Computed values

* 2H-CuScO2 in P63/mmc: HSEsol computed least direct gap 3.71 eV, density 4.68 g/cm³, energy above competing phases -8 meV/atom; vs experiment: CuScO2 (3-layer polytype, R-3m): optical gap 3.88 eV (powder, UV-vis absorption spectra)